Simulation summary

| Formula | Space group | System | Functional | Remark | Result |
|---|---|---|---|---|---|
| triclinic Cu2ZnSnTe2Se2(100) surface | P1 | - | r2SCAN | - | surface formation energy 0.41 J/m2 |
| hexagonal Sc3Sb2Te | P63/mmc | - | r²SCAN+rVV10 | - | main component Vzz of the EFG tensor at Sb 2.55 ×10²¹ V/m²; asymmetry parameter of the electric field gradient at Sb 0.00; Sb NQCC (absolute value) 33.4 MHz; highest pure quadrupole resonance frequency of antimony 10.0 MHz; main component Vzz of the EFG tensor at Te -1.77 ×10²¹ V/m²; asymmetry parameter of the electric field gradient at Te 0.00 |
| monoclinic Nb2SeS | Cm | -2% isotropic strain within the (001) plane | r2SCAN | - | a-axis lattice constant 6.592 Å; b 6.671 Å; c 12.37 Å; ρ 7.519 g/cc; mean nearest-neighbour distance 2.525 Å; d_min(Se–first shell) 2.534 Å |
| C10H10F6N2Ti | Ibam | - | HSE06 | - | computed bandgap energy 4.53 eV |
| monoclinic C32H32N2O3 | C2 | - | r²SCAN+rVV10 | - | C 2p orbital occupancy per atom 2.9; mean energy of the filled carbon 2p states measured from the valence band edge -4.88 eV; H 1s orbital occupancy per atom 0.6; mean energy of the filled hydrogen 1s states measured from the valence band edge -6.15 eV; O 2p orbital occupancy per atom 4.8; mean energy of the filled oxygen 2p states measured from the valence band edge -5.34 eV |
| triclinic InHS | P-1 | substitutional chlorine impurity at the sulfur site (Cl_S), substitution level 1/8 | TM | doubtful: it includes the strain energy of another functional's geometry | substitutional energy 0.59 eV |
| HfNiAu | I4mm | - | PBEsol with spin–orbit coupling | - | high-energy cut-off of the phonon spectrum 24 meV |
| orthorhombic Cu2HgZrSe2Te2 | Fmm2 | +2% isotropic strain within the (100) plane | PBEsol | - | lowest optical phonon frequency at Γ (imaginary shown as negative) 22.85 cm⁻¹ |
| rhombohedral perovskite KNbO3 | - | substitutional indium impurity at the niobium site (In_Nb), substitution level 1/7 | AM05 | doubtful | net spin magnetization integrated over the cell 1.973 μB |
| tetragonal LaCr4Al8 | I4/mmm | - | r2SCAN | - | La 5d orbital occupancy per atom 2.5; normalized first moment of the occupied La 5d projected density of states about EF -2.55 eV; La 4f orbital occupancy per atom 0.2; normalized first moment of the occupied La 4f projected density of states about EF -1.80 eV; Cr 3d orbital occupancy per atom 5.1; normalized first moment of the occupied Cr 3d projected density of states about EF -2.46 eV |
| tetragonal Mo5Si3 | I4/mcm | pH: 7 | a Pourbaix diagram (r²SCAN, with tabulated energies of ions and oxides) | - | aqueous decomposition free energy ΔG_pbx at 0 V and pH 7 1.51 eV/atom; fraction of non-O, non-H atoms dissolved or released as gas at pH 7 and 0 V 38 %; volume of O-bearing solid corrosion products normalized to the volume of material consumed (pH 7, 0 V) 1.4 |
| tetragonal Hf2ON2 | I4/mmm | holes | HSE06 with spin–orbit coupling | - | 300 K Seebeck coefficient when doped to 1e+18 carriers per cubic centimeter 677 μV K⁻¹; 300 K Seebeck coefficient when doped to 1e+19 carriers per cubic centimeter 478 μV K⁻¹; 300 K Seebeck coefficient when doped to 1e+20 carriers per cubic centimeter 280 μV K⁻¹; 300 K Seebeck coefficient when doped to 1e+21 carriers per cubic centimeter 91 μV K⁻¹ |
| tetragonal CaCo2Si2 | I4/mmm | - | WC | - | DOS near EF (about ±0.2 eV) 0.431 states/eV per atom |
| Pm3MgAlS7 | P63 | - | r2SCAN | - | conduction-band density-of-states effective mass 4.1 m0; CB effective density of states at 300 K 2.1e+20 per cm³; energy separation between the two lowest conduction bands 0.00 eV; hole eff. mass 1.1 m0; density-of-states mass md* for holes 1.6 m0; effective density of states at the valence band edge at 300 K 5.1e+19 per cm³ |
| HfTiS4 | - | free-standing 2D crystal | r²SCAN+D3(BJ)-ATM | - | CBM depth below vacuum 5.69 eV |
| hexagonal Mg2In2O5 | P63/mmc | - | SCAN | - | computed bandgap energy 1.96 eV |
| TaIr2 | Cmmm | - | r2SCAN | - | volume-specific absorption cross-section σ_abs/V of a small sphere in H₂O (400–700 nm) 6.9 μm²/μm³; volume-specific absorption cross-section σ_abs/V of a small sphere in H₂O (700–1350 nm) 3.0 μm²/μm³ |
| monoclinic Mg2Ag2Ga | C2/m | - | r2SCAN | - | shear elastic modulus 31.7 GPa; elastic modulus 82.6 GPa; Poisson coefficient 0.30; ρ 6.12 g/cc; bulk modulus of elasticity 69.6 GPa; A^U 1.0 |
| Mg14NiMnO16 | Pmmm | at 600 K | r²SCAN+U | - | cubic-to-harmonic force ratio in percent at classical thermal displacements 19; percent of heat-carrying phonon scattering due to four-phonon processes 8 |
| Hf2(CN2)N2 | P-3m1 | Hf vacancy, in equilibrium with the phases into which the crystal would decompose | r²SCAN with HSE06 band edges | - | formation energy E_f of the defect with charge +2 for a Fermi level at the top of the valence band 2.60 eV; formation energy E_f of the defect with charge +1 for a Fermi level at the top of the valence band 4.35 eV; formation energy E_f of the defect with charge 0 for a Fermi level at the top of the valence band 6.70 eV; formation energy E_f of the defect with charge -1 for a Fermi level at the top of the valence band 8.08 eV; formation energy E_f of the defect with charge -3 for a Fermi level at the top of the valence band 10.82 eV; formation energy E_f of the defect with charge -4 for a Fermi level at the top of the valence band 12.53 eV |
| rock salt LaP | - | substitutional sulfur impurity at the phosphorus site (S_P) | r²SCAN+rVV10 with HSE06 band edges | Its formation energy is below zero at every Fermi level, so either the crystal takes up this defect in bulk, or a competing phase that would limit it isn't listed | E(1+/0) - E_VBM 0.12 eV; E_CBM - E(1+/0) 0.00 eV |
| monoclinic Cs2CeIn2As4 | C2/m | - | r²SCAN+rVV10 | - | hole effective mass along b 0.82 m0; hole effective mass mh* at 2° from [001] 1.2 m0; hole effective mass at 2° from the normal to the bc plane 4.9 m0 |
| orthorhombic HfVAl | Cmcm | - | r2SCAN | - | ⟨q_Bader⟩(Hf) 0.71 e; ⟨q_Bader⟩(V) 0.08 e; ⟨q_Bader⟩(Al) -0.80 e |
| monoclinic CrTa2O5N | Cm | - | r²SCAN+U | - | N 2p orbital occupancy per atom 4.1; mean energy of the filled nitrogen 2p states measured from the valence band edge -2.18 eV |
| GaBiO4 | Cmmm | +6.75% shear strain between [100] and [001] | HSE06 | - | computed minimum direct band gap 1.120 eV; ΔE vs. the undeformed cell 11.27 meV per atom; τ 4.617 GPa |
| orthorhombic CsRbGa2TaO5(AsO4) | P212121 | - | r2SCAN | - | atomic volume 18.1 Å3/atom |
| hexagonal Zr2V3Ir | P63/mmc | substitutional hafnium impurity at the zirconium site (Hf_Zr), 25% Hf-doped | rev-vdW-DF2 | - | DOS near EF (about ±0.4 eV) 1.043 states/eV per atom |
| AuZn3Ga | P21 | - | r2SCAN | - | ρλ along the worst axis 15.5 ×10⁻¹⁶ Ω m² |
| monoclinic Ti2CoRhAs2 | Pm | - | HSE06 | - | computed direct gap Eg^dir 1.47 eV; computed band gap in the presence of spin-orbit coupling 1.29 eV |
| β′-AuZn(111) surface | - | terminated by a half layer of Zn over Au | r2SCAN | - | mean tensile surface stress (τ11 + τ22)/2 1.9 N/m |
| Na2H2Se | C2/c | - | r²SCAN shifted to the HSE06 gap | - | refractive index at 589 nm at 35° to the c axis 1.94; RI at 589 nm (along b) 2.02; index of refraction at 55° to the a-axis for a wavelength of 589 nm 2.03 |
| orthorhombic CaNiZn | Imma | - | r2SCAN | - | Ni 3d orbital occupancy per atom 9.1; normalized first moment of the occupied Ni 3d projected density of states about EF -1.60 eV; Zn 3d orbital occupancy per atom 10; normalized first moment of the occupied Zn 3d projected density of states about EF -7.37 eV |